Computed values

Formula	Space group	Case	observed	Functional	Average volume per atom [Å3/atom]
Sb<sub>2</sub>Se<sub>2</sub>Te	R-3m	+2% [0001] uniaxial strain	unstrained Sb2Se2Te (R3m): volume = 28.79 Å³/atom (diffraction)	r2SCAN+D4	29.4
Sc<sub>2</sub>Rh<sub>4</sub>GaGe	P4/mmm	-	-	r2SCAN meta-GGA	14.8